MgAg3Sn in Cmcm, orthorhombic / r2SCAN+rVV10 / volume 18.6 Å³ per atom
CaZn15Si16As16P16 in C2, monoclinic / r2SCANh / volume 20.4 Å³ per atom
delta-AlO(OH) in Pmn21, orthorhombic / DFT (LDA) / volume 6.8 Å³ per atom [expt.: volume 7.05 Å³/atom (diffraction)]
CaAl2C2 in P-3m1, trigonal, at 2 GPa / DFT (r2SCAN) / volume 12.8 Å³ per atom
MgZrNi4 in F-43m, cubic / PET-OMat-S (machine-learned potential) / volume 13.4 Å³ per atom
Ta2Co2GaSb in Pmc21, orthorhombic / r2SCAN+rVV10 / volume 15.2 Å³ per atom
Cs2PS4 in P21/m, monoclinic / r2SCAN+rVV10 / volume 35.0 Å³ per atom
orthorhombic Ga2Se3 in Imm2, orthorhombic / DFT (LDA) / volume 23.6 Å³ per atom [expt.: Ga2Se3 (Cc): volume 24.56 Å³/atom (diffraction)]